ordered AuInSe1.5S0.5 [#5]
functional: r2SCAN+rVV10 and r2SCAN
maximum thickness-shear-mode (TSM) coupling coefficient k²: 2.8 %
thin-film piezo coefficient e31f (max.): 0.28 C m⁻²
maximum piezoelectric energy-harvesting figure of merit (FOM): 0.7 GPa

Ru5Ta2Si [#55]
functional: r2SCAN
d_NN(Ru–Si): 2.52 Å
d_NN(Ta–Ru): 2.62 Å

Pt4MgLa2Sb3 [#115]
functional: r2SCAN
lanthanum 5d density of states at the Fermi energy per eV per lanthanum atom: 0.77
lanthanum 4f density of states at the Fermi energy per eV per lanthanum atom: 0.12
platinum 5d density of states at the Fermi energy per eV per platinum atom: 0.23
antimony 5s density of states at the Fermi energy per eV per antimony atom: 0.035
antimony 5p density of states at the Fermi energy per eV per antimony atom: 0.29

2H-NiCsF3
functional: r2SCAN+U
ρ_calc: 4.69 g/cm3
decomposition energy (negative if stable): 8 meV/atom

ZnPb3S4 [#215]
functional: PBEsol
remark: without LO-TO splitting
highest Γ-point phonon frequency: 274 1/cm

V5SiO8 [#216]
functional: r2SCAN+U
computed minimum direct band gap: 0.07 eV

cubic antiperovskite PbSr3O
functional: r2SCAN
ρ_calc: 5.851 g/cm3
⟨d_NN⟩: 2.798 Å
a: 5.167 Å
Pb-site bond length averaged over the 12 nearest neighbours: 3.654 Å
expt.: a = 5.15 Å (diffraction)

amorphous Ga43Ge30Zn27 oxide
functional: r2SCAN+rVV10
remark: a learned potential made the glass
harmonic lattice specific heat C_V at 500 K: 0.590 J g⁻¹ K⁻¹
harmonic lattice specific heat C_V at 600 K: 0.611 J g⁻¹ K⁻¹

Cs10Si4Te3 [#111]
functional: r2SCAN+rVV10
average volume per atom: 46.8 Å³ per atom

Al2MgGeN4 [#121], at 300 K
functional: r2SCAN
lattice thermal conductivity along the a axis within a single 100 nm grain: 36 W m-1 K-1
lattice thermal conductivity along the b axis within a single 100 nm grain: 36 W m-1 K-1
κ_L along c in a single 100 nm grain: 32 W m-1 K-1

FeSbP2O8 [#11]
functional: r2SCAN+U+rVV10
magnetic moment per atom: 0.00 μB per atom

BiIr2Zr2As [#6]
functional: r2SCAN shifted to the HSE06 gap + spin-orbit coupling
n(0): 4.12
electronic contribution to the dielectric constant: 17.0
refractive index at 589 nm: 4.67
zero-frequency electronic birefringence Δn(0): 0.031
birefringence at 589 nm: 0.042
direct absorption onset at α = 1 μm⁻¹: 0.67 eV

MgW2N4 [R-3m], (0001) surface
functional: r2SCAN+rVV10
surface energy γ: 0.35 J m-2

Hf6CrTe2 [P-62m]
functional: r2SCAN
average volume per atom: 20.8 Å³ per atom

Cr2ScBiO6 [#146]
functional: r2SCAN+U
magnetic moment per atom: 0.00 μB per atom

Pt3LaGe2 [#194]
functional: r2SCAN
(ρλ)_max (worst transport axis): 27.0 ×10⁻¹⁶ Ω m²